| Crystal | Symmetry | Theory | Remark | Result | experimental value |
|---|---|---|---|---|---|
| LiZr2N3 | Immm | r2SCAN meta-GGA | - | theoretical smallest valence-to-conduction band separation at the same k-point 1.13 eV | - |
| FeAgF4 | No. 63 | HSE06 hybrid DFT | - | theoretical smallest valence-to-conduction band separation at the same k-point 3.35 eV | - |
| Na2Ca3PaSe6 | C2/m | HSE06 hybrid DFT | - | theoretical smallest valence-to-conduction band separation at the same k-point 2.30 eV | - |
| lead(II) zirconate (PbZrO3) | No. 38 | r2SCAN meta-GGA | - | theoretical smallest valence-to-conduction band separation at the same k-point 3.37 eV; theoretical E_g (with SOC) 2.84 eV | - |
| RhNdSe3 | No. 11 | r2SCAN meta-GGA | 4f levels left out | theoretical smallest valence-to-conduction band separation at the same k-point 0.40 eV; theoretical E_g (with SOC) 0.29 eV | - |
| TiS2I2 | No. 12 | HSE06 hybrid DFT | - | theoretical smallest valence-to-conduction band separation at the same k-point 1.71 eV; theoretical E_g (with SOC) 1.30 eV; theoretical minimum vertical band gap in the presence of SOC 1.42 eV | - |
| Y2MnPdO6 | P21/c | HSE06 hybrid DFT | - | theoretical smallest valence-to-conduction band separation at the same k-point 1.99 eV | - |
| TlPb3Br7 | C2/m | HSE06 hybrid DFT | - | theoretical smallest valence-to-conduction band separation at the same k-point 3.53 eV; theoretical E_g (with SOC) 2.85 eV; theoretical minimum vertical band gap in the presence of SOC 2.93 eV | - |
| C8H10N4O2 | P21/c | HSE06 hybrid DFT | - | theoretical smallest valence-to-conduction band separation at the same k-point 3.56 eV; theoretical E_g (with SOC) 3.43 eV | - |
| Zn2InAsTe2 | P3m1 | HSE06 hybrid DFT | - | theoretical smallest valence-to-conduction band separation at the same k-point 1.19 eV; theoretical E_g (with SOC) 0.95 eV | - |
| baddeleyite-type NbON | P21/c | HSE06 hybrid DFT | - | theoretical smallest valence-to-conduction band separation at the same k-point 2.82 eV | NbON (P21/c): band gap = 2.1 eV (film) |
| InSbSe | Pnma | HSE06 hybrid DFT | - | theoretical smallest valence-to-conduction band separation at the same k-point 1.43 eV | - |
| BaPuB2O6 | No. 148 | r2SCAN meta-GGA | - | theoretical smallest valence-to-conduction band separation at the same k-point 1.24 eV; theoretical E_g (with SOC) 1.27 eV | - |
| beta-dilithium sulfate | - | r2SCAN meta-GGA | - | theoretical smallest valence-to-conduction band separation at the same k-point 6.95 eV | - |
| LuBaLiO3 | No. 63 | r2SCAN meta-GGA | - | theoretical smallest valence-to-conduction band separation at the same k-point 3.40 eV | - |
| ZnGaAlS4 | I-4 | GW (G0W0@r2SCAN) | - | theoretical smallest valence-to-conduction band separation at the same k-point 4.61 eV; quasiparticle weight at the valence band maximum 0.78; quasiparticle residue at the bottom of the conduction band 0.81; theoretical E_g (with SOC) 4.60 eV; theoretical minimum vertical band gap in the presence of SOC 4.60 eV | - |
| V3MnO9 | No. 15 | r2SCAN+U | - | theoretical smallest valence-to-conduction band separation at the same k-point 1.39 eV | - |
| CrMg4N4Se | No. 82 | HSE06 hybrid DFT | - | theoretical smallest valence-to-conduction band separation at the same k-point 2.97 eV | - |
| PrSbO4 | No. 14 | r2SCAN meta-GGA | 4f levels left out | theoretical smallest valence-to-conduction band separation at the same k-point 3.12 eV; theoretical E_g (with SOC) 3.07 eV; theoretical minimum vertical band gap in the presence of SOC 3.11 eV | - |
| rock-salt indium mononitride | No. 225 | r2SCAN meta-GGA | - | theoretical smallest valence-to-conduction band separation at the same k-point 1.27 eV | InN (P63mc): band gap = 0.7 eV (300 K, direct) |
| OsCa2NaO6 | No. 14 | HSE06 hybrid DFT | - | theoretical smallest valence-to-conduction band separation at the same k-point 1.22 eV | - |
| ThTl2I2Br4 | No. 12 | HSE06 hybrid DFT | - | theoretical smallest valence-to-conduction band separation at the same k-point 4.42 eV; theoretical E_g (with SOC) 3.85 eV; theoretical minimum vertical band gap in the presence of SOC 4.00 eV | - |
| MoFr2O2S2 | No. 15 | r2SCAN+rVV10 | - | theoretical smallest valence-to-conduction band separation at the same k-point 2.65 eV; theoretical E_g (with SOC) 2.49 eV; theoretical minimum vertical band gap in the presence of SOC 2.64 eV | - |
| orthorhombic zirconium(IV) molybdate | - | HSE06 hybrid DFT | - | theoretical smallest valence-to-conduction band separation at the same k-point 4.78 eV | - |